First-principles data

formula; symmetry; system; lab value; functional; remark; result
melt-quenched amorphous Al–N–O (42.9 at.% Al, 14.3 at.% N and 42.9 at.% O); -; F_O; -; HSE; "this method missed its lab check in oxides; a learned potential made the glass; only 3 of 6 sites gave a value"; σ[ε_vert(0→+1) − E_VBM] over sites 0.44 eV
Cs2Li2ZrTe4; C222, no. 21; -; -; r²SCAN; -; r2SCAN E_g w/o SOC 2.00 eV
MnAlCr4S8; F-43m, no. 216; -; -; r²SCAN; -; "per-atom electron population of the occupied Mn(3d) states 5.4; Mn 3d-band center vs. E_F (occupied states) -3.71 eV; per-atom electron population of the occupied Al(3p) states 1.6; per-atom electron population of the occupied Cr(3d) states 4.7; Cr 3d-band center vs. E_F (occupied states) -3.44 eV; per-atom electron population of the occupied S(3p) states 4.8"
Cs4HgP2; R-3m, no. 166; -; -; LDA; -; calculated minimum direct energy gap 1.140 eV
L10 NiCu; P4/mmm; (100) surface, ending in half a plane of Ni over Cu; -; r²SCAN; -; workfunction 4.50 eV
La4ZrP5; I4, no. 79; -; -; r²SCAN+rVV10; -; "interband contribution to ε_2 at 3 eV 9.3; interband contribution to ε_2 at 5 eV 7.9"
Hf3ZrO8; I-42m, no. 121; -2% biaxial strain in the (001) plane; -; LDA; -; conduction-band effective mass 0.96 m_e
LiCdMnCl6; P42nm; -; -; r²SCAN+U; -; "Li-site V_zz 0.112 ×10²¹ V/m²; EFG asymmetry parameter η at the Li site 0.39; magnitude of e²qQ/h at the Li site 0.109 MHz; highest zero-field quadrupole resonance frequency of the Li nuclei 0.056 MHz; Cd-site V_zz 11.1 ×10²¹ V/m²; EFG asymmetry parameter η at the Cd site 0.11"
Ba2SrZn2Ge2; R-3m, no. 166; -; -; r²SCAN+rVV10; -; "elastic stiffness C11 85.9 GPa; elastic stiffness C12 14.4 GPa; elastic stiffness C13 9.3 GPa; elastic stiffness C33 49.1 GPa; elastic stiffness C44 2.0 GPa; elastic stiffness C14 1.5 GPa"
CsKTlGaPb2; Pm, no. 6; 2 + 2 superlattice; -; r²SCAN; -; "crystallographic density D_x 6.309 g cm⁻³; average distance from each atom to its closest neighbor 3.225 Å; a-axis lattice constant 9.301 Å; cell length b 4.912 Å; c lattice constant 9.915 Å; lattice angle β of the conventional cell 90.07 degrees"
HgCdGe2O6; C2/c, no. 15; -; -; r²SCAN shifted to the HSE06 gap; -; "index of refraction at 19° to the a-axis for a wavelength of 589 nm 1.89; refractive index for 589 nm light polarised parallel to the b-axis 1.91; refractive index (589 nm, 38° from c) 2.01"
NaAlSi3O8; P-1, no. 2; -; -; r²SCAN; -; "effective hole mass 9° away from the [111] direction 3.0 m_e; hole band mass in a direction inclined at 13° to [001] 11 m_e; effective hole mass 8° away from the [1−10] direction 25 m_e"
Y2Re3Ru; P63/mmc, no. 194; -; -; anisotropic Eliashberg theory in PBEsol; -; superconducting transition temperature from anisotropic Eliashberg theory 8.3 K
CoAsP; P21/c, no. 14; -; -; r²SCAN; -; "Co-site V_zz -4.08 ×10²¹ V/m²; EFG asymmetry parameter η at the Co site 0.84; magnitude of e²qQ/h at the Co site 41.4 MHz; highest zero-field quadrupole resonance frequency of the Co nuclei 8.20 MHz; As-site V_zz -8.65 ×10²¹ V/m²; EFG asymmetry parameter η at the As site 0.39"
SrAgIn5; P4/mmm, no. 123; -; -; r²SCAN; -; "reflectance at a wavelength of 450 nm 73 %; reflectance at a wavelength of 550 nm 76 %; reflectance at a wavelength of 633 nm 78 %; reflectance at a wavelength of 650 nm 78 %"
Fe2IrZn; Cmmm, no. 65; spins up-up-down; -; LDA (VWN); -; magnetization M 0.39 μ_B/atom
amorphous HfSiO4; -; Ir on Hf's site, mean over sites; -; HSE; "this method missed its lab check; a learned potential made the glass"; "E_t − E_V, vertical transition +1 → 0 2.79 eV; vertical CTL (+1 → 0) depth from the CBM 3.15 eV; E_t − E_V, vertical transition 0 → +1 0.39 eV; vertical CTL (0 → +1) depth from the CBM 5.55 eV; E_t − E_V, vertical transition 0 → -1 3.65 eV; vertical CTL (0 → -1) depth from the CBM 2.29 eV"
CaPbZr2O6; Imm2, no. 44; -; -; MS-B86bl; -; mean atomic volume 13.9 Å3/atom
Si2SeS3; Cm; N on S's site, site 2a at 0.62 0 0.32, in the growth that favours it most; -; r²SCAN+rVV10 with HSE06 band edges; further charges may be stable; "formation energy at the VBM for charge state 0 2.42 eV; formation energy at the VBM for charge state -1 4.04 eV"
AgMn(SeO4)2; C2/m, no. 12; -; -; r²SCAN shifted to the HSE06 gap; -; "calculated absorption threshold measured from the band-gap energy 0.04 eV; photon energy at which the direct absorption coefficient reaches 10 μm⁻¹ 2.38 eV; direct contribution to the absorption coefficient at 589 nm 1.8 per μm; ideal solar cell efficiency for a 0.5 μm thick absorber with direct absorption only 19.5 %"
Cs3GaTe3; C2/m; -; -; r²SCAN+rVV10; -; E_f -1.09 eV atom⁻¹
HfZrTiNi2Pd2As4; Pm, no. 6; -; -; r²SCAN; -; "plasma frequency ω_p 1.17 eV; Fermi-surface rms average of v_F 2.38 ×10⁵ m/s; ρ_0λ product 94.2 ×10⁻¹⁶ Ω m²; plasma frequency along the direction where it is lowest 1.05 eV; highest plasma frequency ω_p in any direction 1.28 eV; resistivity–mean free path product along the best axis 79.2 ×10⁻¹⁶ Ω m²"
SrAg2Ge2; I4/mmm, no. 139; (112) face; -; r²SCAN; -; surface formation energy 0.78 J/m²
rhombohedral Te4O9 (0001)/cubic InSb (111)A stack; -; -; -; r²SCAN+rVV10; -; "work of separation W_sep 0.73 J/m²; shortest distance across the interface 2.00 Å"
W2Mo2STe7; P3m1, no. 156; Nb_W (next to 6 Te), 1 in 6; -; optPBE-vdW; doubtful: it includes the strain energy of another functional's geometry; energy of substitution -1.06 eV
C5H4O4; Cmcm, no. 63; -; -; r²SCAN and r²SCAN+rVV10; -; "electronic dielectric constant 2.46; phonon contribution to the static permittivity 0.70; real part of the refractive index 1.57; birefringence 0.210; below-bandgap Fresnel reflectance 0.049; electronic dipole polarizability 9.95 Å³ per formula unit"
Na2TeO4; I4/mmm, no. 139; -; Na2TeO4 (Pbcn): volume = 13.22 Å³/atom (diffraction); GGA-PBEsol; -; mean atomic volume 13.3 Å3/atom
Ti3Mn3SiAs2; P-62m, no. 189; -; -; r²SCAN; -; "interband contribution to ε_2 at 3 eV 12; interband contribution to ε_2 at 5 eV 9.2"
BaMg9Zn2; I41/amd; -; -; r²SCAN; -; "bare Drude plasma energy 3.05 eV; minimum Drude plasma frequency over polarization directions 2.71 eV; first (lowest) plasmon energy 10.30 eV; LSPR quality factor −ε′/ε″ (λ = 633 nm) 0.97; solar absorptance of an opaque sample 24 %; fraction of daylight transmitted by a 10-nm-thick film 18 %"
Ba8HfTi7O24; I4mm, no. 107; negative charge carriers (e⁻); -; HSE06 + SOC; -; "maximum power factor per unit relaxation time (PF/τ) at 300 K 7.1 ×10¹⁰ W/(m K² s); maximum power factor per unit relaxation time (PF/τ) at 600 K 14 ×10¹⁰ W/(m K² s); maximum power factor per unit relaxation time (PF/τ) at 900 K 20 ×10¹⁰ W/(m K² s)"
Yb2AmSbO6; P21/c, no. 14; -; -; r²SCAN; -; magnetization M 0.60 μ_B/atom
rutile-type RuO2 (110)/cubic LaPb3 (100) stack; -; -; -; r²SCAN+rVV10; -; "work of separation W_sep 2.95 J/m²; shortest distance across the interface 2.19 Å; junction contact potential 2.16 eV"